DFT results

Q: What does EAM (force field) give for AlWMoNi (F$\bar{4}$3m, No. 216)?
A: The longitudinal speed of sound in a polycrystal is 4.603 km/s, the transverse speed of sound in a polycrystal is 2.214 km/s and the elastic Debye temperature is 297.8 K.

Q: What does PET-OMAD-S (machine-learned potential) give for alpha′-Ag$_3$In (7.5 GPa)?
A: The longitudinal speed of sound in a polycrystal is 4.047 km/s, the transverse speed of sound in a polycrystal is 1.667 km/s and the elastic Debye temperature is 220.2 K.

Task: estimate the DFT (PBEsol) result for Ba2MgWSe6 (Fm-3m).
Answer: longitudinal speed of sound in a polycrystal 3.579 km/s, transverse speed of sound in a polycrystal 1.612 km/s and elastic Debye temperature 183.0 K

Task: estimate the PET-OMAD-S (machine-learned potential) result for CsI (Fm$\bar{3}$m, No. 225).
Answer: longitudinal speed of sound in a polycrystal 1.914 km/s, transverse speed of sound in a polycrystal 0.985 km/s and elastic Debye temperature 86.06 K
Experimentally, CsI (CsCl structure, Pm-3m) has a Debye temperature of 126 K (298 K, from elastic constants, from room-temperature elastic constants). Experimentally, CsI (CsCl type, Pm-3m) has a longitudinal speed of sound of 2.225 km/s (286 K, Hill average from single-crystal constants, ultrasonic pulse) and a transverse speed of sound of 1.276 km/s (286 K, Hill average from single-crystal constants, ultrasonic pulse).

Task: estimate the DFT-LDA result for rock-salt SrO (Fm$\bar{3}$m, No. 225).
Answer: longitudinal speed of sound in a polycrystal 5.997 km/s, transverse speed of sound in a polycrystal 3.482 km/s and elastic Debye temperature 454.1 K
Experimentally, it has a longitudinal speed of sound of 5.817 km/s (rock salt, single crystal, 298 K, Hill average from single-crystal constants, ultrasonic pulse), a transverse speed of sound of 3.43 km/s (rock salt, polycrystal) and a Debye temperature of 446 K (rock salt, calorimetric, from very high temperature heat capacity).

Task: estimate the PET-OMAD-S (machine-learned potential) result for K (Im-3m) (at 6 GPa).
Answer: longitudinal speed of sound in a polycrystal 3.857 km/s, transverse speed of sound in a polycrystal 1.426 km/s and elastic Debye temperature 142.5 K
As measured, K (Im-3m) at ambient pressure has a longitudinal speed of sound of 2.23 km/s (298 K), a transverse speed of sound of 1.22 km/s (293 K) and a Debye temperature of 91 K (low-temperature value).

Task: estimate the PET-OMAD-S (machine-learned potential) result for ScRh (R$\bar{3}$m, No. 166).
Answer: longitudinal speed of sound in a polycrystal 5.207 km/s, transverse speed of sound in a polycrystal 2.571 km/s and elastic Debye temperature 340.1 K
In experiments on ScRh (CsCl type, Pm-3m), the Debye temperature is 409 K (calorimetric, extrapolated to 0 K).

Q: What does PET-OMAD-S (machine-learned potential) give for A15 Mo$_3$Si (Pm$\bar{3}$n, No. 223)?
A: The longitudinal speed of sound in a polycrystal is 6.860 km/s, the transverse speed of sound in a polycrystal is 3.868 km/s and the elastic Debye temperature is 527.2 K.
Experiment gives it a Debye temperature of 450 K.

Task: estimate the CHGNet 0.3.0 (machine-learned potential) result for rock-salt ScP (Fm$\bar{3}$m, No. 225).
Answer: longitudinal speed of sound in a polycrystal 5.622 km/s, transverse speed of sound in a polycrystal 2.692 km/s and elastic Debye temperature 337.8 K

Q: What does DFT (PBEsol) give for RuSiO$_4$ (I4$_1$md, No. 109)?
A: The longitudinal speed of sound in a polycrystal is 9.124 km/s, the transverse speed of sound in a polycrystal is 5.065 km/s and the elastic Debye temperature is 805.2 K.

Task: estimate the DFT (PBEsol) result for ordered In$_{0.5}$Ga$_{0.5}$N (P$\bar{4}$m2, No. 115) (under biaxial strain of -2% in the (110) plane).
Answer: longitudinal speed of sound in a polycrystal 6.279 km/s, transverse speed of sound in a polycrystal 3.260 km/s and elastic Debye temperature 460.7 K

Task: estimate the MACE-MPA-0 (machine-learned potential) result for rock-salt ScSe (Fm$\bar{3}$m, No. 225).
Answer: longitudinal speed of sound in a polycrystal 4.944 km/s, transverse speed of sound in a polycrystal 2.756 km/s and elastic Debye temperature 334.6 K

Task: estimate the DFT (PBEsol) result for AlBN$_2$ (R3m, No. 160) (under biaxial strain of -3% in the (11$\bar{2}$0) plane).
Answer: longitudinal speed of sound in a polycrystal 11.67 km/s, transverse speed of sound in a polycrystal 6.281 km/s and elastic Debye temperature 1049 K

Q: What does PET-OMAD-S (machine-learned potential) give for half-Heusler MgNiSb?
A: The longitudinal speed of sound in a polycrystal is 4.922 km/s, the transverse speed of sound in a polycrystal is 2.755 km/s and the elastic Debye temperature is 347.7 K.

Q: What does DFT (PBEsol) give for B3 AlSb (under uniaxial strain of -1.5% in the [001] direction)?
A: The longitudinal speed of sound in a polycrystal is 4.692 km/s, the transverse speed of sound in a polycrystal is 2.617 km/s and the elastic Debye temperature is 282.4 K.
As measured, unstrained AlSb (F-43m) has a longitudinal speed of sound of 4.85 km/s (298 K), a transverse speed of sound of 2.84 km/s and a Debye temperature of 292 K (referred to 0 K).

Task: estimate the DFT (PBE) result for Cd$_3$PbF$_8$ (Pm$\bar{3}$m, No. 221).
Answer: longitudinal speed of sound in a polycrystal 4.187 km/s, transverse speed of sound in a polycrystal 1.822 km/s and elastic Debye temperature 249.9 K

Q: What does DFT (PBEsol) give for zinc-blende AlAs (F-43m) (+3% uniaxial strain along [110])?
A: The longitudinal speed of sound in a polycrystal is 5.740 km/s, the transverse speed of sound in a polycrystal is 3.279 km/s and the elastic Debye temperature is 380.3 K.
Measurements on unstrained AlAs (F-43m) find a longitudinal speed of sound of 5.7 km/s (approximate, derived from GaAs/AlAs superlattice line frequencies with elastic model, along growth axis, Raman folded acoustic phonons). Measurements on unstrained AlAs (cubic, F-43m) find a Debye temperature of 417 K (300 K).

Task: estimate the PET-OMAD-S (machine-learned potential) result for L21 ScCu$_2$Al (at the lattice parameters of ScCu$_2$Ga).
Answer: longitudinal speed of sound in a polycrystal 5.508 km/s, transverse speed of sound in a polycrystal 2.857 km/s and elastic Debye temperature 393.3 K

Q: What does PET-OMAD-S (machine-learned potential) give for B1 CdO (8 GPa)?
A: The longitudinal speed of sound in a polycrystal is 5.412 km/s, the transverse speed of sound in a polycrystal is 2.526 km/s and the elastic Debye temperature is 366.7 K.
When CdO (NaCl type, Fm-3m) at ambient pressure is measured, the Debye temperature is 255 K (298 K, diffraction, X-ray Debye-Waller factors).

Task: estimate the PET-OMAD-S (machine-learned potential) result for Ti$_3$Sb (Pm$\bar{3}$n, No. 223).
Answer: longitudinal speed of sound in a polycrystal 4.963 km/s, transverse speed of sound in a polycrystal 2.364 km/s and elastic Debye temperature 307.3 K
As measured, it has a Debye temperature of 251 K (polycrystal, calorimetric, T³ term of the low-temperature heat capacity).

Task: estimate the PET-MAD-S 1.6 (machine-learned potential) result for CaSiF6 (Fm-3m).
Answer: longitudinal speed of sound in a polycrystal 6.579 km/s, transverse speed of sound in a polycrystal 3.375 km/s and elastic Debye temperature 453.7 K

Q: What does PET-OMAD-S (machine-learned potential) give for In$_4$AsN$_3$ (P$\bar{4}$3m, No. 215)?
A: The longitudinal speed of sound in a polycrystal is 4.722 km/s, the transverse speed of sound in a polycrystal is 2.280 km/s and the elastic Debye temperature is 289.8 K.

Q: What does PET-OMAD-S (machine-learned potential) give for ScAu2Al (Fm-3m)?
A: The longitudinal speed of sound in a polycrystal is 3.687 km/s, the transverse speed of sound in a polycrystal is 1.515 km/s and the elastic Debye temperature is 197.8 K.

Task: estimate the PET-OMAD-S (machine-learned potential) result for maldonite (Au$_2$Bi).
Answer: longitudinal speed of sound in a polycrystal 3.095 km/s, transverse speed of sound in a polycrystal 1.254 km/s and elastic Debye temperature 153.7 K
Experimentally, it has a Debye temperature of 153 K (cubic Laves phase, single crystal, calorimetric, low-temperature heat capacity).